First-principles data

| compound | space group | case | measured | method | remark | result |
|---|---|---|---|---|---|---|
| Ag3VSe4 | I-43m | - | - | DFT-LDA | doubtful: it includes the strain energy of another functional's geometry | formation energy per atom -0.05 eV/atom |
| Cr2BS4 | Fd-3m | - | - | DFT (PBE) | - | V/N 14.7 A^3/atom |
| TiNiSi | F-43m | - | - | PET-OMat-S (machine-learned potential) | - | bulk modulus K 139 GPa |
| GdCrO3 | Pnma | - | - | PBE+U | - | largest atomic magnetic moment 6.78 μB; μ_0M_s 0.81 T; min(E_non-FM) − EFM -24 meV per magnetic atom |
| CaAlSiH | P3m1 | - | - | GLLB-SC | - | electron effective mass 0.38 m0 |
| hcp zirconium | - | - | - | DFT (PBEsol) | - | mean density of states in a window of roughly ±0.2 eV centred on EF 1.020 states/eV per atom; direction-averaged ωp 4.144 eV; intraband plasma frequency ωp (E ∥ ab) 3.974 eV; c-axis Drude plasma frequency 4.465 eV; directionally averaged resistivity–mean free path product 12.54 10⁻¹⁶ Ω m²; ρ0λ within the basal plane 14.92 10⁻¹⁶ Ω m² |
| face-centered cubic gold | - | +1.5% biaxial strain in the (110) plane | unstrained Au (fcc, Fm-3m): resistivity 2.35 μΩ cm (293 K) | DFT (PBEsol) | - | bulk resistivity at room temperature 2.6 uOhm cm |
| K2MgCd7 | I4/mmm | - | - | DFT (r2SCAN) | - | ρ_calc 5.21 g/cm³; signed distance to the hull of all other phases (positive above) 41 meV per atom; cohesive energy 1.16 eV/atom; N(EF) 0.33 per eV per atom |
| IrRhAl2 | P4/mmm | 1 + 1 superlattice | - | DFT (r2SCAN) | - | formation energy per atom -1.11 eV/atom |
| ZnGa2Se4 | P-42m | - | - | r2SCAN+rVV10 | - | Fröhlich electron–LO-phonon coupling constant α for the conduction band 0.41; electron Fröhlich polaron binding energy E_pol 11.8 meV; Fröhlich αh 0.96; Eb of the large hole polaron 27.8 meV; mean longitudinal optical phonon energy ħω_LO 29 meV; total (electronic + ionic) dielectric constant used for polaron modeling 10.1 |
| fcc lanthanum metal | - | -1% biaxial strain in the (001) plane | unstrained La (Fm-3m): volume 37.13 Å³/atom (diffraction) | DFT (PBEsol) | - | V/N 32.8 A^3/atom |
| Cs2AgGdBr6 | Fm-3m | - | - | DFT (r2SCAN) | - | ρ_calc 4.63 g/cm³; signed distance to the hull of all other phases (positive above) -7 meV per atom; cohesive energy 3.44 eV/atom |
| HfZr2C3 | I4/mmm | - | - | SevenNet-l3i5 (machine-learned potential) | - | V/N 13.0 A^3/atom |
| ordered Cs0.5Na0.5Co2As2 | P4/mmm | - | - | DFT (r2SCAN) | - | rms Fermi velocity 4.50 10⁵ m/s; plasma frequency anisotropy ωp,mid/ωp,min 2.9 |
| KMnWF6 | R3 | - | - | PBE with spin-orbit coupling in second variation | - | magnetocrystalline anisotropy constant K (PBE) 2.48 MJ/m³; GGA-PBE anisotropy energy E_MAE per magnetic atom 1.110 meV; m_orb of the most magnetic atom (PBE) 0.017 μB |
| WC-type niobium(III) nitride | P-6m2 | at 4.5 GPa | NbN (WC type, P-6m2) at ambient pressure: a = 2.95, c = 2.772 Å (N-deficient, NbN0.80-NbN0.90); NbN (hexagonal) at ambient pressure: density 8.4 g/cm³ | DFT (PBEsol) | - | lattice parameter along the a axis 2.921 Å; length of lattice vector c 2.846 Å; ρ_calc 8.440 g/cm³; mean NN distance 2.207 Å; minimum distance from Nb to its nearest neighbors 2.207 Å; largest Nb–ligand distance in the first coordination shell 2.207 Å |